| Compound | Space group | System | Method | Remark | Result | lab value |
|---|---|---|---|---|---|---|
| 3R beta-copper(I) thiocyanate | R3m, rhombohedral | - | DFT (r2SCAN) | - | average volume per atom 17 Å3/atom | CuSCN (Pbca): volume = 16.53 Å³/atom (diffraction) |
| Zr4TaN4 | I4/m | - | r2SCAN+rVV10 | - | density of electronic states g(E) within roughly 0.2 eV on either side of the Fermi level 0.281 states/eV per atom | - |
| ordered Ga₀.₂₅Al₀.₇₅P₀.₇₅Sb₀.₂₅ | R3m, rhombohedral | - | DFT (r2SCAN) | - | B_0 78 GPa | - |
| CsRbMoSe4 | P21/m | - | r2SCAN+rVV10 | - | E_form -1.0 eV per atom | - |
| Mg2SiO4 | R-3 | - | hybrid DFT (HSE06) | - | calculated band gap 6.0 eV | Mg2SiO4 (forsterite, Pnma): band gap = 8.7 eV (300 K, normal-incidence specular reflectance) |
| amorphous Ti43Te57 oxide | - | - | r2SCAN+rVV10 | a learned potential made the glass | density 4.902 g cm⁻³; Young's modulus 62.306 GPa; cation coordination number (mean) 4.595; avg. bond length 1.939 Å; E_form -2.034 eV per atom | - |
| orthorhombic Y₂TiO₅ | Pnma, orthorhombic | iron interstitial (Feᵢ) | r2SCAN, against HSE06's band edges | - | donor level below the CBM 1.12 eV; deepest defect energy level (above the VBM or below the CBM, whichever is closer) 2.52 eV | - |
| cubic BaSe (100) on top of tetragonal CuInS₂ (110) | - | - | r2SCAN+rVV10 | - | work of separation 0.524 J m-2; shortest distance across the interface 2.48 Å; interfacial dipole energy -1.54 eV | - |
| NaLi₂Rh₃S₆ | R3̄, rhombohedral | +1.6% [0001] uniaxial strain, lateral dimensions fixed | GLLB-SC | - | calculated band gap 1.9 eV | - |
| Sc₂PtGa₈ | P4/mmm, tetragonal | - | DFT (r2SCAN) | - | reflectivity at 450 nm 62 %; reflectivity at 550 nm 63 %; reflectivity at 633 nm 62 %; reflectivity at 650 nm 62 % | - |
| La3Zn2Ga | Cmmm | - | DFT (r2SCAN) | - | modulus of rigidity (G) 23.7 GPa; Young's modulus 61.2 GPa; Poisson ratio (ν) 0.29; density 6.41 g cm⁻³; bulk modulus 49.1 GPa; A_U 1.1 | - |
| BaZnGa | P1̄, triclinic | - | DFT (r2SCAN) | - | real permittivity ε′ at 633 nm 5.3; optical dielectric constant (imaginary part, 633 nm) 17 | - |
| Ba2Ti6O13 | C2/m | (001) surface, ending in Ba (out of BaTi) over O, from the bulk band edges | hybrid DFT (HSE06) | - | surface ionization potential (IP) 2.6 eV | - |
| amorphous Si23Sb21Ag5Te51 | - | - | r2SCAN+rVV10 | a learned potential made the glass | density 5.19 g cm⁻³ | - |
| RuCu₈ | I4/mmm, tetragonal | - | MGGAC | - | calculated band gap 0.0 eV | - |
| KAg₂Cl₃ | Cmcm, orthorhombic | - | r2SCAN+rVV10 | - | ΔE(VB1–VB2) 0.00 eV | - |
| Sc3InSe6 | Pna21 | - | r2SCAN+rVV10 | - | E_form -1.6 eV per atom | - |
| Pd₅Pt₂Au | C2/m, monoclinic | - | DFT (r2SCAN) | - | average Bader volume of Pd 14.6 Å^3; average Bader volume of Pt 17.1 Å^3; average Bader volume of Au 16.7 Å^3 | - |
| TmCo₆Ge₆ | P6/mmm, hexagonal | - | DFT (r2SCAN) | - | C_abs/V of a small sphere in water (400–700 nm) 12 μm²/μm³; C_abs/V of a small sphere in water (700–1350 nm) 4.8 μm²/μm³ | - |
| Pt5In | P-62m | -0.8% biaxial strain in the (0001) plane | hybrid DFT (HSE06) | - | lowest Γ-point phonon frequency excluding acoustic modes (imaginary reported as negative) 43.91 cm^-1 | - |
| BaAg₄Sb₂ | R3̄m, rhombohedral | - | DFT-PBEsol | - | density of electronic states g(E) within roughly 0.2 eV on either side of the Fermi level 0.184 states/eV per atom | - |
| CrAl₃ | I4/mmm, tetragonal | -2% strain applied along the [001] axis | DFT (LDA) | not the ground state | density of electronic states g(E) within roughly 0.2 eV on either side of the Fermi level 0.626 states/eV per atom; spin polarisation of the electronic states near the Fermi level 29.74 %; maximum local spin moment 1.700 Bohr magnetons; MCA energy (positive for easy-axis anisotropy) 0.012 meV per atom; magnetocrystalline anisotropy energy density (positive for an easy axis) 0.141 MJ/m³; orbital magnetic moment μ_L of the most magnetic species 0.003 Bohr magnetons | - |
| Pt₂CrSe₆ | C2/m, monoclinic | absolute temperature 300 K | r2SCAN+rVV10 | metallic, and in good metals electrons carry most of the heat; the lattice part leaves out scattering by electrons, so may be too high | lattice contribution to the thermal conductivity along a within one grain of size 100 nm 1.1 W m-1 K-1; b-axis lattice thermal conductivity of a single 100 nm grain 12 W m-1 K-1; intragrain lattice thermal conductivity along c for a grain size of 100 nm 3.5 W m-1 K-1 | - |
| LaNpN₃ | Pnma, orthorhombic | - | DFT (r2SCAN) | - | ΔE to next VB (same spin) 0.00 eV | - |